1. Sr₂ZnO₂Cl₂ (#139): r²SCAN+rVV10 theoretical bandgap energy 2.37 eV [measured: band gap 3.66 eV (powder, 295 K, diffuse reflectance)]
2. Si₇C (#115), under biaxial strain of -0.5% in the (001) plane: GFN1-xTB (tight binding) theoretical bandgap energy 0.00 eV
3. CaMgAsCl (#166), at a pressure of 1.5 GPa: HSE06+D3 theoretical bandgap energy 2.66 eV
4. KYMnWO₆ (#4): hybrid DFT (HSE06) theoretical bandgap energy 3.36 eV
5. ZnGa2SiN4 (I-42m), on the lattice of ZnGa2GeN4: DD-r²SCANH+SOC theoretical bandgap energy 4.08 eV
6. double perovskite Ba₂ScNbO₆ (#225): RS-DDH theoretical bandgap energy 4.72 eV
7. HoB₆O₉(OH)₃ (#161): hybrid DFT (HSE06) (remark: 4f levels left out) theoretical bandgap energy 7.97 eV
8. Ca₃Cu₃(AsO₄)₄ (#14): hybrid DFT (HSE06) theoretical bandgap energy 4.02 eV
9. CaEu₄F₁₀ (#71): hybrid DFT (HSE06) theoretical bandgap energy 2.52 eV
10. YFeSbO6 (P312): hybrid DFT (HSE06) theoretical bandgap energy 1.74 eV
11. MnFe4Co4Ni (P4mm), on the lattice of MnFe4Pt4Ni: MS1 theoretical bandgap energy 0.00 eV
12. CoPd3 (I4/mmm): DFT-LDA theoretical bandgap energy 0.00 eV
13. BaHgF₄ (#15): hybrid DFT (HSE06) theoretical bandgap energy 4.49 eV
14. CoO(CO₂)F (#2): r²SCAN+U+rVV10 theoretical bandgap energy 2.47 eV
15. iota-phase Ce₇O₁₂: r²SCAN+rVV10 theoretical bandgap energy 0.00 eV
16. LuSnSbO₆ (#149): hybrid DFT (HSE06) theoretical bandgap energy 4.74 eV
17. Cs₂In₃Cl₅ (#12): r²SCAN+rVV10 theoretical bandgap energy 1.56 eV
18. Nb₄O₉(O₂) (#5): hybrid DFT (HSE06) theoretical bandgap energy 3.35 eV
19. Rb2Ga2SiGe (P-6m2), +1% biaxial strain in the (0001) plane: B1WC theoretical bandgap energy 0.77 eV
20. NH₄La(C₂O₄)₂ (#14): hybrid DFT (HSE06) theoretical bandgap energy 4.87 eV
21. In2Ga3AsSb4 (Imm2): DFT-LDA theoretical bandgap energy 0.00 eV
22. calomel (HgCl): PBE0 theoretical bandgap energy 4.70 eV [measured: band gap 3.5 eV]
23. NaLiB₂N₂H₁₀ (#2): hybrid DFT (HSE06) theoretical bandgap energy 5.56 eV
24. CsZrBS₄ (#11): hybrid DFT (HSE06) theoretical bandgap energy 2.04 eV